First-principles data

LaBi2O4Cl (P4/mmm) by HSE06 hybrid DFT => volume 18 Å³/atom
HfNb3Co8Cu4 (No. 221) by GGA-PBEsol => volume 12 Å³/atom
KNa2HgF8 (P2/m) by r2SCAN meta-GGA => volume 16 Å³/atom
B2 rubidium hydride by HSE06 hybrid DFT => volume 23 Å³/atom; vs measured: RbH (Fm-3m): volume 27.35 Å³/atom (298 K, diffraction)